| compound | symmetry | system | observed | theory | remark | average volume per atom [Å³ per atom] |
|---|---|---|---|---|---|---|
| C₅H₉N₃O | P2₁/c | - | volume = 8.61 Å³/atom (294 K, diffraction) | r²SCAN+rVV10 | - | 7.9 |
| AlFeNi₂C | P4/mmm | - | - | r²SCAN | - | 10.6 |
| Nb₃Cu₅ | P4/mmm | - | - | PBEsol | - | 13.7 |
| MnGa₂I₆Cl₂ | C2/m | - | - | r²SCAN+U+rVV10 | - | 36.3 |
| La₅IrSe₄ | I4/mmm | - | - | r²SCAN | - | 28.3 |
| ZnCr2Se4 | Fd-3m | - | - | BEEF-vdW | - | 21.8 |
| Na₃Fe(AsO₄)(BO₃) | P2₁/m | - | - | r²SCAN+U | - | 12.2 |
| SrIn6Sn2 | P-3m1 | - | - | r²SCAN | - | 27.7 |
| ZrTi₆Ge₄ | R-3m | - | - | r²SCAN | - | 16.6 |
| ScUZr2N4 | P2/m | - | - | r²SCAN | - | 12.5 |
| Hf₂Al | I4/mcm | - | - | r²SCAN+rVV10 | - | 20.0 |
| Ti₃Cu₄ | I4/mmm | - | volume = 13.86 Å³/atom (diffraction) | LDA | - | 13.0 |
| Mg₃Al₂P₄ | C2/c | at 6 GPa | - | HSE06 | - | 18.1 |
| W₂IrRh | I4/mmm | - | - | MACE-MPA-0 (machine-learned potential) | - | 15.0 |
| CoPdNi₂ | R3m | - | - | PBEsol | - | 11.6 |
| UNi₂B₂C | I4/mmm | +2.25% uniaxial strain along [110] | - | CHGNet 0.3.0 (machine-learned potential) | - | 10.7 |
| K₂TlTe₂ | Ibam | - | - | r²SCAN+rVV10 | - | 39.9 |
| RaSrMnWO₆ | F-43m | - | - | r²SCAN+U | - | 13.8 |
| La₆Bi₂Sb₃Te | C2/m | - | - | r²SCAN+rVV10 | - | 35.1 |
| C₁₆H₁₀O₄ | P2₁/c | - | - | r²SCAN+rVV10 | - | 9.6 |
| dinickel boride | I4/mcm | - | volume = 8.82 Å³/atom (diffraction) | r²SCAN | - | 8.5 |
| Fe₂Au₅Si | Pbam | - | - | PET-OMat-S (machine-learned potential) | not the ground state | 16.2 |
| TaV2Rh3Ni6 | C2/m | - | - | r²SCAN | - | 12.2 |
| Ni₃In | P6₃/mmc | -2.4% uniaxial strain along [1-100] | - | HISS | doubtful: the cell isn't fully relaxed | 14.4 |